{"formula": "La2Pd3Si", "sg": "Pmm2", "xc": "r2SCAN", "shear modulus [GPa]": 20.3, "Young's modulus [GPa]": 56.6, "Poisson's ratio ν": 0.39, "calculated density [g/cm³]": 7.76, "bulk modulus of elasticity [GPa]": 83.0, "universal elastic anisotropy index": 0.80}
{"formula": "YZrCu", "sg": "Cmcm, no. 63", "xc": "r2SCAN", "shear modulus [GPa]": 40.0, "Young's modulus [GPa]": 103, "Poisson's ratio ν": 0.28, "calculated density [g/cm³]": 6.19, "bulk modulus of elasticity [GPa]": 79.3, "universal elastic anisotropy index": 0.05}
{"formula": "ScNi3CuB", "sg": "P6/mmm, no. 191", "xc": "r2SCAN", "shear modulus [GPa]": 76.4, "Young's modulus [GPa]": 200, "Poisson's ratio ν": 0.31, "calculated density [g/cm³]": 7.00, "bulk modulus of elasticity [GPa]": 174, "universal elastic anisotropy index": 0.14}
{"formula": "NiV3(PO4)6", "sg": "P1, no. 1", "xc": "r2SCAN+U", "shear modulus [GPa]": 38.7, "Young's modulus [GPa]": 96.2, "Poisson's ratio ν": 0.25, "calculated density [g/cm³]": 3.09, "bulk modulus of elasticity [GPa]": 62.9, "universal elastic anisotropy index": 0.75}
{"formula": "Fe5Si3", "sg": "Cmmm, no. 65", "xc": "r2SCAN", "shear modulus [GPa]": 154, "Young's modulus [GPa]": 384, "Poisson's ratio ν": 0.25, "calculated density [g/cm³]": 7.24, "bulk modulus of elasticity [GPa]": 251, "universal elastic anisotropy index": 0.14, "experiment": "Fe5Si3 (Mn5Si3 type, P63/mcm): density 6.46 g/cm³; Fe5Si3 (P63/mcm): Young's modulus 225 GPa (polycrystal, 273 K, flexural resonance), bulk modulus 172 GPa (Synchrotron XRD to 96 GPa)"}
{"formula": "ScTiO3", "sg": "R-3, no. 148", "xc": "r2SCAN+U", "shear modulus [GPa]": 58, "Young's modulus [GPa]": 158}
{"formula": "Mn6Co5In", "sg": "Cmmm, no. 65", "xc": "r2SCAN", "shear modulus [GPa]": 91, "Young's modulus [GPa]": 228}
{"formula": "Zr3Ir5", "sg": "Cmmm", "xc": "r2SCAN", "shear modulus [GPa]": 97.9, "Young's modulus [GPa]": 258, "Poisson's ratio ν": 0.32, "calculated density [g/cm³]": 15.4, "bulk modulus of elasticity [GPa]": 236, "universal elastic anisotropy index": 0.40}
{"formula": "VIr8", "sg": "I4/mmm, no. 139", "xc": "r2SCAN", "shear modulus [GPa]": 225, "Young's modulus [GPa]": 560, "Poisson's ratio ν": 0.24, "calculated density [g/cm³]": 20.9, "bulk modulus of elasticity [GPa]": 363, "universal elastic anisotropy index": 0.26}
{"formula": "CaSnF6", "sg": "R-3, no. 148", "xc": "r2SCAN", "shear modulus [GPa]": 13.2, "Young's modulus [GPa]": 24.1, "Poisson's ratio ν": -0.09, "calculated density [g/cm³]": 3.31, "bulk modulus of elasticity [GPa]": 3.9, "universal elastic anisotropy index": 8.9}
{"formula": "LiYP4O12", "sg": "C2/c, no. 15", "xc": "r2SCAN", "shear modulus [GPa]": 37.5, "Young's modulus [GPa]": 93.2, "Poisson's ratio ν": 0.24, "calculated density [g/cm³]": 3.09, "bulk modulus of elasticity [GPa]": 58.8, "universal elastic anisotropy index": 0.62, "experiment": "density 3.106 g/cm³ (single crystal, 298 K, single-crystal X-ray diffraction)"}
{"formula": "Si8C8H3", "sg": "P6_3, no. 173", "xc": "r2SCAN", "shear modulus [GPa]": 128, "Young's modulus [GPa]": 299}